First-principles data

Calculations on Y3Ge5Br (space group Pmmn) with r²SCAN+rVV10 yield an average volume per atom of 21.9 Å³/atom. With DFT-PBEsol, we obtain for AgGaSeTe (space group I2_12_12_1) an average volume per atom of 27.0 Å³/atom. With PET-MAD-S 1.6 (machine-learned potential), we obtain for TaAu3 (space group P4/mmm) an average volume per atom of 17.6 Å³/atom. With r²SCAN+U, we obtain for CoScZrO5 (space group Pbam) an average volume per atom of 10.5 Å³/atom. With DFT-r2SCAN, we obtain for BaPd2Sn2 (space group P4/nmm) an average volume per atom of 24.6 Å³/atom. With DFT-r2SCAN, we obtain for K3Sr2RhO6 (space group C2/m) an average volume per atom of 16.0 Å³/atom. Calculations on NaLiZn2F8 (space group C2/m) with DFT-r2SCAN yield an average volume per atom of 11.7 Å³/atom. Calculations on Ni7Ga (space group Fm-3m) with DFT-r2SCAN yield an average volume per atom of 10.8 Å³/atom. Calculations on KLu2F7 (space group Cmmm) with DFT-r2SCAN yield an average volume per atom of 16.1 Å³/atom. Calculations on Ca2RuCuO6 (space group R3) with DFT-PBEsol yield an average volume per atom of 11.2 Å³/atom. Calculations on pyrochlore Sc2Si2O7 (space group Fd-3m) (-3% biaxial strain in the (111) plane) with MACE-MPA-0 (machine-learned potential) yield an average volume per atom of 9.1 Å³/atom. Experimentally, unstrained Sc2Si2O7 (C2/m) has a volume of 11.47 Å³/atom (diffraction). With r²SCAN+rVV10, we obtain for ZrTe2Br2 (space group C2/m) an average volume per atom of 30.8 Å³/atom. Calculations on Na3Pr2TbTe6 (space group C2/m) with r²SCAN+rVV10 yield an average volume per atom of 32.6 Å³/atom. With DFT-r2SCAN, we obtain for Lu6Al2CO (space group P4/mmm) (2 + 2 superlattice) an average volume per atom of 20.2 Å³/atom. Calculations on AlSiP (space group R3m) with DFT-r2SCAN yield an average volume per atom of 20.5 Å³/atom. With DFT-r2SCAN, we obtain for LaCu2Au4 (space group P6_3/mcm) an average volume per atom of 18.4 Å³/atom.